DFT results

We ran SCAN on Hf₃TiC₂S₂ [P3m1] and found that its electronic DOS in a window of about ±0.4 eV centered on the Fermi energy is 0.231 states/eV per atom.
We ran r2SCAN shifted to the HSE06 gap on NaPuO(PO4) [C2/c] and found that its refractive index along a* (λ = 589 nm) is 1.69, its refractive index for 589 nm light polarised parallel to the b-axis is 1.73 and its index of refraction for c-polarized light (589 nm) is 2.12.
We ran hybrid DFT (HSE06) on HoPtBi [F-43m] and found that its intrinsic thermopower at 300 K is 43 μV/K, its intrinsic thermopower at 600 K is 46 μV/K and its intrinsic thermopower at 900 K is 43 μV/K.
When holes in zinc antimonide Zn₃Sb₂ [C2/m] is calculated with r2SCAN+SOC (remark: The undoped crystal's own electrons and holes change the coefficient by 10 μV/K or more up to 10²⁰ per cm³ at 300 K, up to 10²⁰ at 600 K and up to 10²⁰ at 900 K, and the second set's often at heavier doping and lower temperature too. Those values, of which some even have their sign reversed, hang on the overlap, and on giving electrons and holes the same relaxation time. r2SCAN can close a real gap. HSE06 gives these bands no gap), the Seebeck coefficient (1e+18 cm⁻³ doping, 300 K) is -27 μV/K, the Seebeck coefficient (1e+19 cm⁻³ doping, 300 K) is -16 μV/K, the Seebeck coefficient (1e+20 cm⁻³ doping, 300 K) is 29 μV/K and the Seebeck coefficient (1e+21 cm⁻³ doping, 300 K) is 25 μV/K.
We ran r2SCAN+rVV10 on C₆H₄N₄S [Pbcn] and found that its H–N nearest-neighbor distance is 1.01 Å, its C–N nearest-neighbor distance is 1.16 Å, its d_NN(C–C) is 1.39 Å and its C–S nearest-neighbor distance is 1.75 Å.
We ran HSE06+SOC on electrons in TlNbOBr₄ [C2] and found that its Seebeck coefficient (1e+18 cm⁻³ doping, 900 K) is -672 μV/K, its Seebeck coefficient (1e+19 cm⁻³ doping, 900 K) is -474 μV/K, its Seebeck coefficient (1e+20 cm⁻³ doping, 900 K) is -276 μV/K and its Seebeck coefficient (1e+21 cm⁻³ doping, 900 K) is -86 μV/K.
When Na₃Cu₂SbO₆ [C2/m] is calculated with DFT (r2SCAN), the calculated E_gap is 1.51 eV.
When ZnO/Mg0.3125Cd0.1875Zn0.5O on ZnO(0001) is calculated with HSE06+SOC (remark: this method failed a lab check: barrier for holes), the barrier height for holes going from ZnO to Mg₀.₃₁₂₅Cd₀.₁₈₇₅Zn₀.₅O is 0.261 eV.
When a neutral Se vacancy (VSe) (site 1 of 2) in Pb₆S₂Se₃Te [P3̄m1] (48 atoms per supercell, pure elements as reference) is calculated with AM05 (remark: doubtful: it includes the strain energy of another functional's geometry), the ΔE_f is 2.27 eV.
When the nickel platinum silicide Ni₈Pt₂Si [C2/m] is calculated with DFT (r2SCAN), the density of states at the Fermi energy is 0.95 per eV per atom.
We ran r2SCAN+U on CsFeScF6 [C2] and found that its net spin moment is 0.44 μ_B/atom.
When a neutral Al vacancy in Al2WO6 [P-31m] (27-atom cell) is calculated with hybrid DFT (HSE06), the calculated widest gap in the density of states around E_F is 1.177 eV, the calculated ε(lowest unoccupied) − ε(highest occupied) is 0.681 eV, the total spin moment per cell is 3 μ_B and the largest atomic spin magnetic moment is 0.499 μ_B.
We ran r2SCAN+rVV10 with HSE06 band edges on Pm-3m TlBr(110) on I4/mmm La2O2Te(101) and found that its barrier height for holes going from TlBr to La₂O₂Te is -1.06 eV and its barrier height for electrons going from La₂O₂Te to TlBr is -1.83 eV.
We ran DFT (r2SCAN) on TiPdGe [Pnma] and found that its formation energy is -0.73 eV per atom.
We ran DFT (r2SCAN) on the strontium silver indium sulfide SrAg₂InS₄ [I4̄2m] and found that its principal EFG component V_zz at the Ag site is 12.5 ×10²¹ V/m², its quadrupole asymmetry parameter for silver is 0.00, its principal EFG component V_zz at the Sr site is -3.31 ×10²¹ V/m², its quadrupole asymmetry parameter for strontium is 0.00, its abs(C_Q) for Sr is 24.4 MHz and its highest zero-field quadrupole resonance frequency of the Sr nuclei is 4.07 MHz.
We ran DFT (r2SCAN) on the Co-Rh-Pt compound CoRh₂Pt [P4/mmm] and found that its unsigned on-site spin magnetic moment (Co, w/ SOC) is 2.28 μ_B, its unsigned on-site spin magnetic moment (Rh, w/ SOC) is 0.58 μ_B, its unsigned on-site spin magnetic moment (Pt, w/ SOC) is 0.20 μ_B and its total m_s (with SOC) is 3.47 μB per formula unit.
When the gallium molybdenum fluoride GaMoF₆ [R3̄] is calculated with r2SCAN+SOC, the spin magnetization μ₀M is 0.34 T.
We ran DFT (r2SCAN) on half-Heusler TiCoSb [F-43m] and found that its frequency of the strongest IR mode is 261 cm-1, its integrated intensity of the strongest infrared absorption band is 2142 km/mol, its total IR intensity is 2210 km/mol and its max. polar LO freq. is 329 cm-1.
When K2CaZr3O8 [R3m] is calculated with DFT (r2SCAN), the mean K Bader volume is 21.4 Å^3, the mean Ca Bader volume is 11.7 Å^3, the mean Zr Bader volume is 10.6 Å^3 and the mean O Bader volume is 17.3 Å^3.
We ran DFT (r2SCAN) on the Gd-Tl compound GdTl [P4/mmm] and found that its Tl 6p orbital occupancy per atom is 2.1 and its occupied Tl 6p band center relative to the Fermi level is -1.82 eV.
We ran HSE06 fit to orders on the aluminum vanadium oxide AlV₂O₄ [I4₁/amd] (transition: Néel) and found that its Néel temperature in the mean-field approximation from a fit to HSE06 energies of magnetic configurations is 724 K, its Curie–Weiss temperature Θ_CW from a spin-model fit to HSE06 energies of magnetic orders is -835 K, its spin-wave bandwidth (HSE06, total-energy mapping) is 220 meV and its spin-wave velocity (HSE06, total-energy mapping) is 41.4 km/s.
When Rb₂Sr₂(CO₃)₃ [I2₁3] is calculated with DFT (r2SCAN), the powder SHG coefficient is 0.17 pm/V, the max. d_SHG (all polarizations parallel) is 0.23 pm/V, the optical refractive index is 1.588 and the nonlinear optical Miller delta δ_M is 0.049 pm/V.
We ran r2SCAN+rVV10 on a sheet of molybdenum telluride MoTe₂ [P6̄m2] (2 ML) and found that its cleavage energy is 0.23 J m⁻².
We ran DFT (r2SCAN) on the Dy-Mg compound DyMg₃ [Fm3̄m] and found that its mean atomic volume is 24.2 Å3/atom. Experimentally, it has a volume of 24.27 Å³/atom (diffraction).